1. tetragonal magnesium gallium tin arsenide MgGa2SnAs4 (space group I-42m, No. 121): r2SCAN and r2SCAN+rVV10 max. EO coefficient rij 3.26 pm/V, largest EO figure of merit n³r 119 pm/V, highest n³r normalized by the relative permittivity in the field direction 8.93 pm/V
2. tetragonal Np(IO3)4 (space group P4_2/n, No. 86): r2SCAN+rVV10 energy above hull (E_hull) 6 meV per atom, cohesive energy Ec 3.57 eV per atom, ρ_calc 6.15 g/cc, ΔHf (incl. SOC) -0.918 eV per atom
3. orthorhombic rubidium lithium mercury bromide Rb2LiHgBr5 (space group Cmc2_1, No. 36): r2SCAN+rVV10 electron occupation of the 4p subshell per rubidium atom 6.0, centroid of the occupied Rb 4p PDOS (E_VBM = 0) -8.93 eV, electron occupation of the 5d subshell per mercury atom 10, centroid of the occupied Hg 5d PDOS (E_VBM = 0) -5.34 eV, electron occupation of the 4p subshell per bromine atom 5.7, centroid of the occupied Br 4p PDOS (E_VBM = 0) -1.05 eV
4. Ba3SrNb2O9 (space group P63/m): r2SCAN + SOC SOC-induced valence-band spin splitting 0.00 meV, valence-band linear Rashba/Dresselhaus spin-splitting coefficient 0.00 eV Å, conduction band spin-splitting energy 0.00 meV, spin-splitting parameter α of the conduction band 0.00 eV Å
5. Cd4TeSe3 (space group P-43m): DD-RSH-CAM with spin-orbit coupling computed excess of the smallest direct bandgap over the fundamental bandgap at the DD-RSH-CAM level 0.00 eV
6. triclinic intermetallic NbV7Mo4 (space group P-1, No. 2): r2SCAN plasma frequency ωp 5.69 eV, Fermi velocity vF (rms) 3.90 ×10⁵ m/s, ρ·λ 6.72 ×10⁻¹⁶ Ω m², minimum unscreened plasma frequency 4.70 eV, maximum plasma energy ħω_p 6.64 eV, resistivity–mean free path product along the best axis 4.98 ×10⁻¹⁶ Ω m²
7. hexagonal cesium vanadium bromide CsVBr3 (space group P6_3/mmc, No. 194): r2SCAN+U+rVV10 square root of the c-axis mean-square displacement (MSD) of Cs at 298 K 0.184 angstrom, rms thermal displacement of Cs atoms normal to the c axis at 298 K 0.157 angstrom, square root of the c-axis mean-square displacement (MSD) of V at 298 K 0.123 angstrom, rms thermal displacement of V atoms normal to the c axis at 298 K 0.119 angstrom, square root of the c-axis mean-square displacement (MSD) of Br at 298 K 0.141 angstrom, rms thermal displacement of Br atoms normal to the c axis at 298 K 0.137 angstrom
8. rhombohedral scandium zirconium nitride Sc20Zr7N26 (space group R3m, No. 160), wavelength: 555, thickness: 200: PBEsol minimum plasma frequency over polarization directions 3.86 eV, Ep,mid/Ep,max of the three principal plasma energies 0.97, optical transmission window width above the lowest-energy plasmon 0.00 eV, reflectivity at 555 nm 14 %, Q_LSP (−ε′/ε″) at 555 nm 0.00, CIELAB lightness 44
9. Y2IrSi2, (100) film, about 13 Å thick (on the ordered crystal's own axes), with Sc for the outermost Y: r2SCAN work function φ 3.86 eV
10. orthorhombic intermetallic AgNi3Al4 (space group Cmmm, No. 65): r2SCAN cell volume per atom 12.8 Å³/atom
11. C10H12FNO3 (space group P21): r2SCAN+rVV10 electron occupation of the 2p subshell per nitrogen atom 3.9, centroid of the occupied N 2p PDOS (E_VBM = 0) -7.12 eV, electron occupation of the 2p subshell per fluorine atom 5.3, centroid of the occupied F 2p PDOS (E_VBM = 0) -5.24 eV
12. Ca3Ag2Al9 (space group Immm): r2SCAN C_abs/V of a small sphere in water (400–700 nm) 11 μm²/μm³, C_abs/V of a small sphere in water (700–1350 nm) 3.5 μm²/μm³
13. trigonal ordered SnS1.5Se0.5 (space group P3m1, No. 156), +2% isotropic strain within the (0001) plane: r2SCAN+rVV10 computed minimum vertical band gap 1.443 eV
14. orthorhombic potassium lithium titanium telluride K2Li2TiTe4 (space group C222, No. 21): r2SCAN length of lattice vector a 6.505 angstrom, b 14.27 angstrom, lattice constant c 6.482 angstrom, ρ_calc 3.590 g/cc, mean nearest-neighbour distance 2.895 angstrom
15. monoclinic Zn3(AsO4)2·8H2O (space group C2/m, No. 12): r2SCAN+rVV10 (remark: without LO-TO splitting) top zone-centre optical mode 3492 cm^-1
16. cubic titanium tantalum nitride Ti7TaN8 (space group Fm-3m, No. 225): PBEsol + SOC Tc with μ* = 0.10 17 K, Tc with μ* = 0.16 10 K
17. monoclinic lanthanum molybdenum oxide La2MoO6 (space group C2/c, No. 15): HSE06 computed minimum direct energy gap 3.77 eV, computed energy gap including spin-orbit interaction 3.72 eV [experimental value: La2MoO6 (I-42m): band gap 3.65 eV (powder, absorption edge from reflection spectrum)]
18. La2AgGa7 (space group P-4m2): r2SCAN unscreened intraband plasma energy 2.79 eV, smallest eigenvalue of the unscreened plasma frequency tensor 1.61 eV, lowest plasmon frequency 13.32 eV, Q_LSP (−ε′/ε″) at 633 nm 0.07, fraction of incident sunlight absorbed by an opaque specimen 36 %, visible light transmission (VLT) through a 10 nm film 16 %
19. orthorhombic rubidium yttrium mercury sulfide RbYHgS3 (space group Cmcm, No. 63): r2SCAN+rVV10 energy above hull (E_hull) 33 meV per atom, cohesive energy Ec 4.03 eV per atom, ρ_calc 4.91 g/cc, ΔHf (incl. SOC) -1.511 eV per atom
20. hexagonal intermetallic Y3Mg3Ir2Au (space group P-62m, No. 189): r2SCAN cell volume per atom 21.1 Å³/atom
21. Na4Cu2TiGeO8 (space group P-1): derived from displacements and Berry phases for the dielectric response (r2SCAN+U) lowest polar phonon frequency 139 cm^-1
22. monoclinic lead zinc selenide PbZnSe2 (space group C2/m, No. 12): PET-MAD-S 1.6 (machine-learned potential) lowest optical phonon frequency at Γ (imaginary shown as negative) -109.0 cm^-1
23. orthorhombic CaGe3S4 (space group Cmcm, No. 63), electron transport: HSE06 + SOC Seebeck coefficient α for a doping density of 1e+18/cm³ at 300 K -391 μV K⁻¹, Seebeck coefficient α for a doping density of 1e+19/cm³ at 300 K -206 μV K⁻¹, Seebeck coefficient α for a doping density of 1e+20/cm³ at 300 K -88 μV K⁻¹, Seebeck coefficient α for a doping density of 1e+21/cm³ at 300 K -59 μV K⁻¹
24. orthorhombic Mg2SnGeN4 (space group Pmn2_1, No. 31), V_Sn defect: r2SCAN with HSE06 band edges (remark: further charges may be stable) ZPL position for hole capture by a center of charge +1 1.51 eV, lattice reorganization energy λ (h⁺ capture, initial q = +1) 0.88 eV, average vibrational quantum for hole capture by a center of charge +1 43 meV, lower bound on the Huang–Rhys factor S for hole capture in charge state +1 20.4, classical nonradiative hole-trapping barrier (defect charge +1 before capture) 0.11 eV, free-to-bound emission peak (radiative hole capture, initial q = +1) 0.63 eV